First-principles data

Formula  Symmetry  Theory  Remark  Result  experimental value
YUPt$_{6}$ intermetallic  P4/mmm  r²SCAN  -  E$_{hull}$ 0.0 meV/atom; E$_{coh}$ 6.45 eV atom⁻¹; DOS at the Fermi level 0.62 per eV per atom; bare Sommerfeld coefficient 11.68 mJ/(mol K²); density 17.78 g cm⁻³; formation energy E$_{f}$ calculated with spin–orbit coupling (SOC) -0.970 eV atom⁻¹  -
Ru$_{9}$Rh intermetallic  P-6m2  PBEsol+DMFT  -  electronic heat capacity coefficient 22.55 mJ/(mol K²)  -
CaNiPdAl5  Imm2  r²SCAN  -  E$_{hull}$ 47 meV/atom; E$_{coh}$ 4.17 eV atom⁻¹; DOS at the Fermi level 0.31 per eV per atom; bare Sommerfeld coefficient 5.76 mJ/(mol K²); density 4.05 g cm⁻³  -
AsGeO$_{6}$V  P312  PBEsol+DMFT  -  electronic heat capacity coefficient 6.219 mJ/(mol K²)  -
Hf$_{3}$TaC$_{4}$ (hafnium tantalum carbide)  Pmmm  r²SCAN  -  lowest zone-center optical phonon frequency (negative if imaginary) 107.3 cm^-1; isotropically averaged linear thermal expansion coefficient (TEC) at room temperature 5.574 ppm/°C; overall Grueneisen parameter (T = 300 K) 1.786; heat capacity at room temperature under constant pressure 151.52 J/(mol K); S(298.15 K) 160.08 J/(mol K)  -
YCu2  Imma  r²SCAN  -  superconducting energy gap 0.11 meV; London penetration length 56 nm; coherence length 550 nm; γ (with electron-phonon mass enhancement) 6.6 mJ/(K² mol of formula units); N(E$_{F}$) for both spins 0.62 per eV per atom; Drude plasma frequency 4.3 eV  Sommerfeld coefficient 8.19 mJ/(mol K²) (from 1.5 to 300 K, from the heat capacity, on a polycrystal)
HfAl$_{8}$ intermetallic  I4/mmm  r²SCAN  -  E$_{hull}$ 102 meV/atom; E$_{coh}$ 3.99 eV atom⁻¹; DOS at the Fermi level 0.48 per eV per atom; bare Sommerfeld coefficient 10.17 mJ/(mol K²); density 4.39 g cm⁻³; formation energy E$_{f}$ calculated with spin–orbit coupling (SOC) -0.093 eV atom⁻¹  -
amorphous AlScON (35.1 at.% Al, 8.8 at.% Sc, 36.4 at.% O and 19.6 at.% N)  -  r2SCAN+rVV10  a learned potential made the glass  lattice vibrational entropy at room temperature 1.62 k_B per atom; zero-point vibrational energy 88.1 meV/atom  -
Ca2InBiN  P4/mmm  r²SCAN  -  E$_{hull}$ 90 meV/atom; E$_{coh}$ 3.50 eV atom⁻¹; DOS at the Fermi level 0.16 per eV per atom; bare Sommerfeld coefficient 1.90 mJ/(mol K²); density 6.09 g cm⁻³; formation energy E$_{f}$ calculated with spin–orbit coupling (SOC) -0.758 eV atom⁻¹  -
Ba$_{2}$Pd$_{3}$SnSb$_{4}$ (barium palladium tin antimonide)  P-4m2  r2SCAN+rVV10  -  E$_{hull}$ 84 meV/atom; E$_{coh}$ 4.00 eV atom⁻¹; DOS at the Fermi level 0.33 per eV per atom; bare Sommerfeld coefficient 7.9 mJ/(mol K²); density 7.74 g cm⁻³; formation energy E$_{f}$ calculated with spin–orbit coupling (SOC) -0.752 eV atom⁻¹  -
ScMgPt intermetallic  Pnma  r²SCAN  -  E$_{hull}$ 0.0 meV/atom; E$_{coh}$ 4.76 eV atom⁻¹; DOS at the Fermi level 0.48 per eV per atom; bare Sommerfeld coefficient 3.36 mJ/(mol K²); density 7.73 g cm⁻³; formation energy E$_{f}$ calculated with spin–orbit coupling (SOC) -0.939 eV atom⁻¹  -
MoSi  P213  r2SCAN, harmonic, at constant volume  -  constant-volume heat capacity at 298 K (r2SCAN, harmonic approximation) 43.8 J/(mol K)  -
Y$_{2}$MgIr$_{5}$B$_{2}$ (yttrium magnesium iridium boride)  P4/mbm  r²SCAN  -  E$_{hull}$ 25 meV/atom; E$_{coh}$ 6.56 eV atom⁻¹; DOS at the Fermi level 0.29 per eV per atom; bare Sommerfeld coefficient 6.9 mJ/(mol K²); density 13.45 g cm⁻³; formation energy E$_{f}$ calculated with spin–orbit coupling (SOC) -0.740 eV atom⁻¹  -
Mg$_{2}$Pd$_{4}$Zn$_{3}$ intermetallic  C2/m  r²SCAN  -  E$_{hull}$ 36 meV/atom; E$_{coh}$ 3.27 eV atom⁻¹; DOS at the Fermi level 0.27 per eV per atom; bare Sommerfeld coefficient 5.67 mJ/(mol K²); density 8.40 g cm⁻³  -
Sr$_{3}$Ir$_{2}$In$_{3}$ intermetallic  Cmcm  r²SCAN  -  E$_{hull}$ 46 meV/atom; E$_{coh}$ 3.82 eV atom⁻¹; DOS at the Fermi level 0.68 per eV per atom; bare Sommerfeld coefficient 12.88 mJ/(mol K²); density 7.55 g cm⁻³; formation energy E$_{f}$ calculated with spin–orbit coupling (SOC) -0.460 eV atom⁻¹  -
ZnNiAu$_{2}$O$_{6}$ (zinc nickel gold oxide)  C2/c  r2SCAN+U  -  E$_{hull}$ 163 meV/atom; DOS at the Fermi level 0.40 per eV per atom; bare Sommerfeld coefficient 9.4 mJ/(mol K²); density 8.80 g cm⁻³; formation energy E$_{f}$ calculated with spin–orbit coupling (SOC) -0.596 eV atom⁻¹  -